DFT results

Q: What does r²SCAN give for Sr3Ni2Sn4 in C2/m?
A: The V/N is 26.5 Å³ per atom.

Q: What does r²SCAN give for V5Mn6Al in Immm?
A: The V/N is 13.3 Å³ per atom.

Q: What does r²SCAN give for tetragonal LaPd$_2$Pt in P4/mmm?
A: The lanthanum electric field gradient (V$_{zz}$) is 3.08 ×10²¹ V/m², the La-site field-gradient asymmetry parameter is 0.00, the size of the La NMR quadrupolar coupling C$_Q$ is 15.4 MHz, the highest La NQR frequency is 3.29 MHz, the palladium electric field gradient (V$_{zz}$) is -11.9 ×10²¹ V/m² and the Pd-site field-gradient asymmetry parameter is 0.19.

Q: What does r2SCAN+U+rVV10 give for Mg5FeCl12 in C2/m?
A: The magnetisation μ$_{0M}$ is 0.12 T.

Q: What does r²SCAN give for triclinic Hf$_2$ON$_2$ in P1?
A: The formation energy per atom is -2.47 eV atom⁻¹.

Task: estimate the GGA-PBEsol result for orthorhombic Hf$_3$Mo in Immm (on the lattice of Ti3Mo).
Answer: electronic DOS in a window of about ±0.2 eV centered on the Fermi energy 1.025 states/eV per atom and Fermi-surface average of v$_F$ 4.455 10⁵ m/s

In experiments on MgSO4·H2O (C2/c), the density is 2.571 g/cm³ (kieserite, X-ray) and the bulk modulus is 48.1 GPa (high-pressure XRD).
Q: What does r²SCAN give for kieserite (MgSO$_4$·H$_2$O)?
A: The G is 32.9 GPa, the E is 83.1 GPa, the Poisson ratio is 0.26, the calculated density is 2.58 g/cm^3, the bulk modulus is 53.1 GPa and the universal elastic anisotropy index is 0.89.

Q: What does MN12-SX give for tetragonal Cs$_2$InCl$_5$ in P4/mmm?
A: The calculated minimum vertical band gap is 3.826 eV.